## YMnO3 in P63cm
BEEF-vdW results
spin magnetic moment of Mn: 3.14 μ_B
observed: ordered moment 3 μB (hexagonal ferroelectric, for Mn, neutron diffraction)

## La4Cu6MnS10 in P-1
AM05 results
spin magnetic moment of Mn: 4.09 μ_B

## alpha-Mn3O4
rVV10 results
spin magnetic moment of Mn: 3.70 μ_B
observed: ordered moment 3.05 μB (hausmannite, for Mn, 29 K, octahedral B site)

## TbMnO3 in Pnma
optB88-vdW results
remark: 4f moments left out
spin magnetic moment of Mn: 3.02 μ_B
observed: ordered moment 3.9 μB (single crystal, for Mn, 15 K, neutron diffraction)

## higher manganese silicide Mn15Si26
RPBE results
spin magnetic moment of Mn: 0.17 μ_B